Calculated properties

| crystal | symmetry | case | theory | calculated bandgap energy [eV] | experiment |
|---|---|---|---|---|---|
| TlLaTe2 | Fm-3m | - | HSE06 | 1.04 | - |
| LiSb3O4I2 | P1 | - | G0W0 with spin-orbit coupling | 3.15 | - |
| PdGa2Br8 | C2/m | - | r2SCAN+rVV10 | 1.62 | - |
| half-Heusler lithium zinc phosphide | - | - | HSE06 | 1.87 | band gap 2.04 eV (optical measurement at room temperature) |
| ordered Sn0.5Si0.5O2 | Cc | +2.4% [010] uniaxial strain, lateral dimensions fixed | HSE06@PBE | 4.86 | - |
| SOBr2 | P21/c | - | HSE06 | 3.62 | - |
| ZrGeTe4 | Cmc21 | - | HSE06+D3 | 0.56 | optical gap 0.5 eV (roughly, an indirect gap, at room temperature, from a Tauc plot, on bulk flakes) |
| GePb2 | I-4m2 | - | LDA | 0.00 | - |
| zinc-blende GaSb | F-43m | - | mBJ | 0.52 | band gap 0.81 eV (zincblende, 4 K) |
| BaNiC2 | Cmcm | - | HSE06 | 0.38 | - |
| TaMoCO | P3m1 | fixed TaMoCN cell | PBEsol | 0.00 | - |
| elpasolite Cs2NaEuF6 | - | - | HSE06 | 5.21 | - |
| NaCo2F6 | C2 | - | r2SCAN+U | 0.94 | - |
| ordered Sc0.5Al0.5N | P3m1 | - | r2SCAN | 3.73 | - |
| Ca3C3S | Cm | - | HSE06 | 1.63 | - |
| Ca3(SeO3)2Cl2 | C2/m | - | DD-r2SCANH with spin-orbit coupling | 7.37 | - |
| cubic K2SiF6 | Fm-3m | - | DD-r2SCANH | 14.42 | optical gap 9.6 eV (powder, 7.3 K, exciton peak in synchrotron VUV luminescence excitation spectrum) |
| Cd2(AsO4)F | C2/c | - | HSE06 | 3.69 | - |
| Y12Ni7 | Im-3 | - | r2SCAN | 0.00 | - |
| CsBi2O3I | R3m | - | HSE06 | 3.59 | - |
| BaMgGeH | P4/nmm | - | r2SCAN+rVV10 | 0.00 | - |
| PbBiAsTe | Pmm2 | - | vdW-DF3-opt2 | 0.00 | - |
| WNiSi | Amm2 | at 3 GPa | PBEsol | 0.00 | - |
| ThGe3 | Cmcm | - | r2SCAN+rVV10 | 0.00 | - |